In$_{0.375}$Ga$_{0.625}$P/Al$_{0.625}$Ga$_{0.375}$As$_{0.5625}$P$_{0.4375}$ on a (001) GaAs substrate by HSE06 with spin–orbit coupling -> electron barrier from the first layer into the second -0.124 eV, hole barrier from the first layer into the second 0.051 eV, calculated first layer's gap 1.951 eV, calculated second layer's gap 1.878 eV
MgFeCr$_{3}$AlO$_{8}$ [R3m, rhombohedral], H$_{\mathrm{i}}^{0}$ defect, cell size N$_{atoms}$ = 28 by GGA-PBEsol (remark: not the ground state) -> density of states within about 0.4 eV of the Fermi level 0.222 states/eV per atom, spin polarisation near the Fermi level -97.47 %, net spin moment of the cell 25 μB, largest spin moment on one atom 3.199 μB
MgH$_{2}$Se$_{2}$O$_{8}$ [P2$_{1}$/c, monoclinic] by r2SCAN with spin–orbit coupling -> valence spin splitting 0.00 meV, valence spin splitting coefficient α 0.00 eV Å, conduction spin splitting 0.00 meV, conduction spin splitting coefficient α 0.00 eV Å
β-strontium hafnium sulfide, (1 0 1) surface plane by r²SCAN -> surface energy 0.69 J/m2
Fe$_{3}$Co$_{2}$Rh intermetallic [P4/mmm, tetragonal] by r²SCAN -> log moment slope with log volume 0.36, hydrostatic bulk modulus 203 GPa
Ca$_{2}$Mg$_{2}$Zn intermetallic [R$\bar{3}$m, rhombohedral] by r²SCAN -> quadrupole coupling size (Mg) 1.13 MHz, highest NQR line (Mg) 0.338 MHz, field gradient Vzz (Zn) -0.37 ×10²¹ V/m², field gradient's asymmetry (Zn) 0.00, quadrupole coupling size (Zn) 1.08 MHz, highest NQR line (Zn) 0.324 MHz
Cd$_{4}$HgSe$_{5}$ (cadmium mercury selenide) [R3m, rhombohedral], under an applied pressure of 4 GPa by HSE -> lowest optical phonon at the zone centre (negative if imaginary) 18.21 cm⁻¹
K$_{2}$RuONBr$_{5}$ [Pnma, orthorhombic] by r2SCAN+rVV10 -> mean electron mass 2.00 m_e
Na(H$_{3}$PO$_{4}$)(HSO$_{4}$) [P2$_{1}$, monoclinic], (0 0 1) surface plane, O termination above Na by r2SCAN+rVV10 -> filled surface states above valence top 0.28 eV, tensile surface stress averaged over directions 0.0 N/m
Zn$_{2}$Cr$_{3}$O$_{8}$ (zinc chromium oxide) [P$\bar{1}$, triclinic] by r2SCAN+U -> electron mass (at 18° from [1−10]) 2.4 m_e, electron mass (at 15° from c) 3.1 m_e, electron mass (at 14° from [11−1]) 13 m_e
TiMnGa intermetallic [P6$_{3}$/mmc, hexagonal] by r2SCAN with spin–orbit coupling -> spin magnetisation 0.54 T
orthorhombic K$_{2}$PtS$_{2}$(011)/tetragonal BaTiO$_{3}$(100) interface by r2SCAN+rVV10 with HSE06 band edges -> valence offset (film less substrate) 2.44 eV, conduction offset (film less substrate) 1.56 eV
CsRa2Nb3O10 [P4/mmm] by r²SCAN -> nearest neighbours (Nb–O) 1.75 Å, nearest neighbours (Ra–O) 2.84 Å, nearest neighbours (Cs–O) 3.21 Å
CaFe$_{2}$O$_{4}$ (calcium ferrite) [Pnma, orthorhombic] by hybrid HSE06, Reuss's bound at 300 K -> Reuss bulk modulus at 300 K by HSE06 171.1 GPa; vs lab value: bulk modulus 159 GPa (single crystal, single-crystal X-ray diffraction under pressure)
SnGe$_{2}$O$_{6}$ [C2/c, monoclinic], (1 0 0) surface plane, O termination above O and Ge and, on the other side, O termination above Sn by r²SCAN -> mean surface energy 0.81 J/m², filled surface states above valence top 0.56 eV, empty surface states below conduction bottom 0.23 eV, mean tensile surface stress averaged over directions 1.7 N/m
SrHgAs$_{2}$O$_{7}$ [P$\bar{1}$, triclinic] by r²SCAN -> field gradient Vzz (Sr) 6.90 ×10²¹ V/m², field gradient's asymmetry (Sr) 0.90, quadrupole coupling size (Sr) 50.9 MHz, highest NQR line (Sr) 7.89 MHz
ScGaN$_{2}$ (scandium gallium nitride) [P2/m, monoclinic], ε$_{biax}$ = -2.4% in the (100) plane by PET-OMAD-S (machine-learned potential) -> lowest optical phonon at the zone centre (negative if imaginary) 103.8 cm⁻¹
amorphous (SiO$_{2}$)$_{0.5}$(TiO$_{2}$)$_{0.25}$(ZrO$_{2}$)$_{0.25}$ by r2SCAN+rVV10 (remark: a learned potential made the glass) -> Cahill-Pohl minimum thermal conductivity at 300 K 1.0 W/(m K), Cahill-Pohl minimum thermal conductivity at high temperature 1.2 W/(m K), longitudinal speed of sound 5.60 km/s, transverse speed of sound 3.12 km/s
C$_{10}$H$_{10}$N$_{4}$O$_{3}$ [C2, monoclinic] by r2SCAN+rVV10 -> distance to the next valence band 0.03 eV
SrCa$_{2}$LaPt intermetallic [P4/mmm, tetragonal] by r²SCAN -> nearest neighbours (La–Pt) 2.81 Å, nearest neighbours (Ca–Pt) 2.92 Å, nearest neighbours (Sr–Ca) 4.05 Å
Cu$_{6}$SnWS$_{8}$ (copper tin tungsten sulfide) [F$\bar{4}$3m, cubic], Co$_{\mathrm{Sn}}$ defect, optimal growth conditions for forming the defect by r2SCAN with HSE06 band edges (remark: further charges may be stable) -> formation energy with Fermi level at valence band top (charge +1) -0.24 eV, formation energy with Fermi level at valence band top (charge -2) 2.67 eV
Bi$_{4}$Cu$_{4}$S$_{9}$ (bismuth copper sulfide) [Pnma, orthorhombic] by r²SCAN -> energy above hull 17 meV/atom, cohesive energy 3.36 eV/atom, density 6.30 g/cm³, formation energy with spin-orbit coupling -0.282 eV/atom; vs lab value: density 6.238 g/cm³ (single crystal, X-ray density, X-ray diffraction)
beta-lithium arsenate by r²SCAN (remark: signs depend on the cell's orientation) -> electrons' part of the Pockels coefficient (r33) -0.11 pm/V, electrons' part of the Pockels coefficient (r13) 0.03 pm/V, electrons' part of the Pockels coefficient (r23) -0.12 pm/V, electrons' part of the Pockels coefficient (r51) 0.02 pm/V, electrons' part of the Pockels coefficient (r42) -0.11 pm/V
Mg2Mn3O8 [R-3m] by HSE -> electronic permittivity 5.10, refractive index 2.26, birefringence 0.496, reflectance below the gap 0.149, electronic polarisability 18.2 Å³ per formula unit